DFT results

## BiRhTeO$_6$ (P$\bar{3}$1c)
DFT (r2SCAN) results
number of electrons in occupied 6s states per Bi atom: 1.8
mean energy of the filled bismuth 6s states measured from the valence band edge: -9.15 eV
number of electrons in occupied 6p states per Bi atom: 1.2
mean energy of the filled bismuth 6p states measured from the valence band edge: -5.35 eV
number of electrons in occupied 4d states per Rh atom: 7.3
mean energy of the filled rhodium 4d states measured from the valence band edge: -2.31 eV

## TmRhSn (P-62m)
DFT (r2SCAN) results
bulk modulus B: 122 GPa

## Sr2PtAgAl4 (#38)
DFT (r2SCAN) results
resistivity–mean free path product along the worst axis: 20.5 ×10⁻¹⁶ Ω m²

## RuFe$_2$AlC (P4/mmm), 120° spiral magnetic order
DFT (LDA) results
magnetic moment per atom: 0.00 μB per atom

## epsilon-molybdenum trioxide, Li interstitial defect
r²SCAN+rVV10 with HSE06 band edges results
remark: further charges may be stable
0–0 transition energy for hole capture starting from charge state 0: 2.69 eV
mean phonon energy of the q → q + 1 hole-capture transition with q = 0: 75 meV

## Ti2CoGe2 (C2/m)
DFT (r2SCAN) results
CIELAB lightness: 77
CIELAB a*: 0.00
CIELAB b* (+ yellow, − blue): 3
C*$_{ab}$: 3

## gallium(III) sulfide (R$\bar{3}$m), conduction electrons
r²SCAN + spin-orbit coupling results
remark: The undoped crystal's own electrons and holes change the coefficient by 10 μV/K or more up to 10¹⁸ per cm³ at 600 K and up to 10¹⁹ at 900 K, and the second set's often at heavier doping and lower temperature too. Those values hang on the gap, and on giving electrons and holes the same relaxation time. r2SCAN usually makes a gap too narrow
Seebeck coefficient S at room temperature and doping concentration 1e+18 cm⁻³: -428 uV/K
Seebeck coefficient S at room temperature and doping concentration 1e+19 cm⁻³: -236 uV/K
Seebeck coefficient S at room temperature and doping concentration 1e+20 cm⁻³: -83 uV/K
Seebeck coefficient S at room temperature and doping concentration 1e+21 cm⁻³: -27 uV/K

## ordered Ba$_{0.5}$Ca$_{0.5}$S (P6$_3$/mmc)
r²SCAN+rVV10 results
number of electrons in occupied 5p states per Ba atom: 6.0
mean energy of the filled barium 5p states measured from the valence band edge: -12.01 eV
number of electrons in occupied 3p states per S atom: 5.4
mean energy of the filled sulfur 3p states measured from the valence band edge: -1.33 eV

## ordered AlAs$_{0.5}$Sb$_{0.5}$ (P3m1)
DFT (PBEsol) results
C$_{33}$: 126.4 GPa
C$_{44}$: 25.68 GPa
Poisson's ratio (Voigt–Reuss–Hill average): 0.277
empirical Vickers hardness estimate: 4.817 GPa
isotropic aggregate V$_P$: 5.082 km/s
transverse sound velocity v$_t$ of the polycrystalline aggregate: 2.824 km/s

## NbSiC$_2$ (R3m)
PET-OMAD-S (machine-learned potential) results
atomic volume: 12.2 A^3/atom

## LaPdAs (P6$_3$/mmc)
HSE06 + spin-orbit coupling results
σ/τ (undoped, 300 K): 27 ×10¹⁸ per Ω m s
σ/τ (undoped, 600 K): 31 ×10¹⁸ per Ω m s
σ/τ (undoped, 900 K): 37 ×10¹⁸ per Ω m s

## Cd2ZnSe3 (Cmc21)
hybrid DFT (HSE06) results
calculated energy band gap: 1.82 eV
experimental value: Cd2ZnSe3 (alloy, P63mc): band gap 1.99 eV (295 K, photoluminescence)

## Pd$_2$As/ZnO(10$\bar{1}$0) Schottky junction
DFT (r2SCAN) results
energy per unit interface area: 1.37 J m⁻²

## melt-quenched amorphous indium gallium zinc oxide (In$_{0.68}$Ga$_{0.21}$Zn$_{0.11}$O$_{1.445}$)
r²SCAN with HSE06's shift results
remark: a learned potential made the glass
real part of the refractive index at 633 nm: 2.096

## Ra2MgP2 (Cmc21)
r²SCAN+rVV10 results
valence-band separation E$_{v1}$ − E$_{v2}$: 0.15 eV

## LaFe$_2$AlO$_6$ (Imm2)
DFT (r2SCAN) results
magnetic moment per atom: 1.00 μB per atom

## TiMnV4Mo2 (Pmmm), 1 + 1 superlattice
PET-OMat-S (machine-learned potential) results
G$_H$: 43.19 GPa
Hill-averaged Young's modulus: 120.2 GPa
Poisson's ratio (Voigt–Reuss–Hill average): 0.392
isotropic aggregate V$_P$: 5.739 km/s
transverse sound velocity v$_t$ of the polycrystalline aggregate: 2.417 km/s
Debye temperature Θ$_D$ from the average sound velocity: 337.6 K

## V$_2$SiO$_5$ (Fddd)
r²SCAN+U results
r.m.s. amplitude of vibration of vanadium parallel to the a axis at 298 K: 0.058 Å
b-axis RMS displacement of V at 298 K: 0.060 Å
rms vibrational amplitude of vanadium in the c direction at 298 K: 0.071 Å
r.m.s. amplitude of vibration of silicon parallel to the a axis at 298 K: 0.054 Å
b-axis RMS displacement of Si at 298 K: 0.059 Å
rms vibrational amplitude of silicon in the c direction at 298 K: 0.066 Å

## CaGa5 (I4/mmm)
DFT (r2SCAN) results
ε$_2$ at 0.5 eV excluding the intraband (Drude) term: 19
ε$_2$ at 0.75 eV excluding the intraband (Drude) term: 21
ε$_2$ at 1 eV excluding the intraband (Drude) term: 27
ε$_2$ at 1.25 eV excluding the intraband (Drude) term: 37
ε$_2$ at 1.5 eV excluding the intraband (Drude) term: 33
ε$_2$ at 2 eV excluding the intraband (Drude) term: 28

## Ca$_5$TiSn$_4$(BO$_3$)$_{10}$ (P$\bar{1}$)
DFT (r2SCAN) results
closest B–O contact distance: 1.37 Å
closest Ti–O contact distance: 1.96 Å
closest Sn–O contact distance: 2.05 Å
closest Ca–O contact distance: 2.35 Å

## CaYAgIn (F$\bar{4}$3m)
DFT (r2SCAN) results
ε$_2$ at 0.5 eV excluding the intraband (Drude) term: 52
ε$_2$ at 0.75 eV excluding the intraband (Drude) term: 28
ε$_2$ at 1 eV excluding the intraband (Drude) term: 21
ε$_2$ at 1.25 eV excluding the intraband (Drude) term: 11
ε$_2$ at 1.5 eV excluding the intraband (Drude) term: 7.4
ε$_2$ at 2 eV excluding the intraband (Drude) term: 13

## CsCoInF$_6$ (Imma)
r²SCAN+U results
energy above the ground-state hull: 0.0 meV atom⁻¹
mass density: 4.45 g cm⁻³

## α-yttrium fluorosulfide (P4/nmm), free holes
HSE06 + spin-orbit coupling results
Seebeck coefficient S at room temperature and doping concentration 1e+18 cm⁻³: 518 uV/K
Seebeck coefficient S at room temperature and doping concentration 1e+19 cm⁻³: 323 uV/K
Seebeck coefficient S at room temperature and doping concentration 1e+20 cm⁻³: 157 uV/K
Seebeck coefficient S at room temperature and doping concentration 1e+21 cm⁻³: 42 uV/K

## Sr$_2$Rh$_4$IrSn$_3$ (P$\bar{4}$m2)
DFT (r2SCAN) results
shear modulus of elasticity: 35.7 GPa
elastic modulus (E): 96.6 GPa
transverse contraction ratio: 0.35
mass density: 8.86 g cm⁻³
inverse volume compressibility: 109 GPa
universal anisotropy index (5G_V/G$_R$ + K$_V$/K$_R$ − 6): 0.07

## KV$_4$(P$_4$O$_{13}$)(PO$_4$)(P$_2$O$_7$) (P$\bar{1}$)
hybrid DFT (HSE06) results
calculated energy band gap: 3.28 eV

## C$_{17}$H$_{14}$O$_6$S (P$\bar{1}$)
r²SCAN+rVV10 results
electron effective mass along a: 1.7 m_e
electron effective mass at 4° from the b axis: 9.2 m_e

## (O$_2$)Sb(Cl$_2$)F$_6$ (P$\bar{1}$)
r²SCAN+rVV10 results
formation enthalpy: -1.54 eV/atom

## PtCuAu2 (P4/mmm)
DFT (r2SCAN) results
elastic stiffness constant C$_{11}$: 203 GPa
elastic stiffness constant C$_{12}$: 171 GPa
elastic stiffness constant C$_{13}$: 169 GPa
elastic stiffness constant C$_{33}$: 209 GPa
elastic stiffness constant C$_{44}$: 61.7 GPa
elastic stiffness constant C$_{66}$: 48.0 GPa

## Zn5Te4S (Imm2), F on S's site
r²SCAN+rVV10 with HSE06 band edges results
E(-/+) - E$_{VBM}$: 1.06 eV
E$_{CBM}$ - E(-/+): 0.90 eV

## K3La3PtO8 (R-3m)
DFT (r2SCAN) results
formation enthalpy: -2.39 eV/atom

## TaRu$_7$ (P$\bar{6}$m2)
DFT (r2SCAN) results
a-axis thermal pressure coefficient at room temperature: 5.7 MPa/K
thermal pressure slope ∂P$_{th}$/∂T along b at room temperature: 5.7 MPa/K
temperature derivative of thermal pressure in the c direction at room temperature: 7.2 MPa/K

## interface of In$_{0.5625}$Ga$_{0.4375}$P with GaAs on a (001) GaAs substrate
HSE06 + spin-orbit coupling results
E$_c$(GaAs) - E$_c$(In$_{0.5625}$Ga$_{0.4375}$P): -0.102 eV
E$_v$(In$_{0.5625}$Ga$_{0.4375}$P) - E$_v$(GaAs): -0.428 eV
calculated E$_g$(In$_{0.5625}$Ga$_{0.4375}$P): 1.835 eV
calculated E$_g$(GaAs): 1.304 eV